DFT results

Formula  Symmetry  experimental value  Functional  Rigidity modulus μ of the isotropic aggregate [GPa]  E<sub>iso</sub> [GPa]  Poisson's ratio of a randomly oriented polycrystal  c<sub>11</sub> [GPa]  c<sub>12</sub> [GPa]  c<sub>13</sub> [GPa]
Cs<sub>2</sub>W<sub>3</sub>O<sub>9</sub>(TeO<sub>3</sub>)  No. 173  -  r2SCAN+D4  31.9  81.2  0.274  163  65.2  31.7
rhombohedral praseodymium orthoaluminate  -  -  PBE+D3  117  292  0.248  349  130  93.5
β-lithium metagallate  -  -  optB88-vdW  47.6  122  0.277  171  69.7  52.8
Y3Fe5O12  Ia-3d  shear modulus 78.33 GPa (garnet, 293 K, Hill average of single-crystal elastic constants, ultrasonic pulse), Young's modulus 200.5 GPa (polycrystal, 295 K), Poisson's ratio 0.295 (garnet, 298 K, Hill average of single-crystal stiffnesses), C11 268 GPa (garnet, 298 K), C12 107.7 GPa (garnet, single crystal, 298 K)  r2SCANh  79.2  206  0.298  277  116  116